First-principles data

Task: estimate the r2SCAN result for CuZnGa2 in P21/m (remark: metallic, and in good metals electrons carry most of the heat).
Answer: bulk over shear modulus 5.06, longitudinal sound speed 3.92 km/s, transverse sound speed 1.55 km/s, mean sound speed 1.76 km/s, Debye temperature 211 K and minimum lattice thermal conductivity 0.63 W/(m K)

Q: What does r2SCAN give for ScHfCu4 in P4/mmm?
A: The resistivity from phonons at 300 K (in the basal plane) is 21.48 μΩ cm, the resistivity from phonons at 300 K (along c) is 70.62 μΩ cm, the electron-phonon coupling constant λ is 0.309 and the electrons' mean free path at 300 K is 8.826 nm.

Task: estimate the MACE-MPA-0 (machine-learned potential) result for MgSnZn$_2$O$_4$ in Pmm2.
Answer: bulk modulus 70 GPa

Q: What does r2SCAN give for Mo$_4$Ga$_{20}$Te in I4/m?
A: The field gradient Vzz (Mo) is 3.62 ×10²¹ V/m², the field gradient's asymmetry (Mo) is 0.62, the quadrupole coupling size (Mo) is 1.92 MHz, the highest NQR line (Mo) is 0.542 MHz, the field gradient Vzz (Te) is -10.4 ×10²¹ V/m² and the field gradient's asymmetry (Te) is 0.00.

Q: What does PBEsol give for Na2CaSnSTe3 in Cm (+3% biaxial strain in the (100) plane) (remark: without LO-TO splitting)?
A: The highest zone-center phonon is 306 cm-1.

Q: What does r2SCAN give for Co$_2$GaSe$_4$ in Fd-3m?
A: The site moments (Co) is 0.64 μB, the site moments (Ga) is 0.03 μB and the site moments (Se) is -0.06 μB.

Task: estimate the LMBJ result for MgHgSn$_2$P$_4$ in I-4.
Answer: electron effective mass 0.12 m_e

Q: What does r2SCAN+rVV10 give for C$_{12}$H$_{13}$NO$_5$ in P2$_1$?
A: The mean Bader charge (C) is 0.47 e, the mean Bader charge (H) is 0.11 e, the mean Bader charge (O) is -1.15 e and the mean Bader charge (N) is -1.31 e.

Q: What does HSE06 give for CrNi$_2$Ag in P4/mmm?
A: The lowest optical phonon at the zone centre (negative if imaginary) is 97.61 cm⁻¹.

Task: estimate the r2SCAN result for SrZn2Ti2O7 in Imm2.
Answer: electronic permittivity 4.49, ionic permittivity 14.1, refractive index 2.12, birefringence 0.209, reflectance below the gap 0.129 and electronic polarisability 18.7 Å³ per formula unit

Task: estimate the r2SCAN result for In$_3$GaSe$_6$ in R3.
Answer: volume 25 Å³/atom

Q: What does HSE06 give for the AgCuSnTe$_3$ (010) surface in P2$_1$/m (4.3 Å film) (remark: doubtful: this k-mesh is coarse for a metal)?
A: The surface electron affinity is 4.4 eV.

Q: What does r2SCAN+rVV10 give for a-Hf$_{0.7}$La$_{0.3}$O$_{0.74}$N$_{0.74}$ (remark: a learned potential made the glass)?
A: The electronic dielectric constant is 5.88 and the static dielectric constant is 26.9.

Q: What does r2SCAN give for Mg3B4O in R-3m?
A: The formation energy is -0.8 eV/atom.

Q: What does r2SCAN+U give for Gd2Mn2O7 in Fd-3m?
A: The magnetisation is 1.86 T.

Q: What does HSE06 give for the ScMoO$_4$F (110) surface in C2/m (10.5 Å film)?
A: The theoretical smallest direct gap is 5.279 eV.

Q: What does MACE-MPA-0 (machine-learned potential) give for CaSb2ZrO6 in R3?
A: The lowest optical phonon at the zone centre (negative if imaginary) is 55.96 cm⁻¹.

Experiment gives unstrained Cs2IrF6 (P-3m1) a volume of 18.78 Å³/atom (296 K, diffraction).
Q: What does PBEsol give for Cs$_2$IrF$_6$ in Fm-3m (+1% biaxial strain in the (111) plane)?
A: The volume is 20 Å³/atom.

Q: What does r2SCAN give for SrZrV$_2$O$_8$ in P-3m1?
A: The formation energy is -3.0 eV/atom.

Task: estimate the r2SCAN result for CsAlMo$_2$O$_8$ in P-3m1.
Answer: energy above hull 0.0 meV/atom, cohesive energy 5.64 eV/atom and density 3.66 g/cm³

Q: What does r2SCAN with HSE06 band edges give for a vacant oxygen site in PbB$_4$O$_7$ in Pmn2$_1$ (site 2a at 0 0.76 0.39) (remark: further charges may be stable)?
A: The transition level above valence band (+2/0) is 3.59 eV and the transition level below conduction band (+2/0) is 2.03 eV.

Task: estimate the r2SCAN result for ZrWSi in Pnma.
Answer: formation energy -0.7 eV/atom

Task: estimate the r2SCAN+rVV10 result for Ba$_4$IrBr$_4$ in C2/m.
Answer: daylight through a 10 nm film 74 %, width of hyperbolic range 0.70 eV and mean interband ε2 from 800 to 2500 nm 1.8

Task: estimate the r2SCAN+rVV10 result for (C$_4$H$_4$N$_2$)(C$_6$H$_2$O$_2$F$_4$) in P-1.
Answer: mean Bader basin volume (C) 8.2 Å³, mean Bader basin volume (H) 4.3 Å³, mean Bader basin volume (O) 17.3 Å³, mean Bader basin volume (N) 14.5 Å³ and mean Bader basin volume (F) 14.9 Å³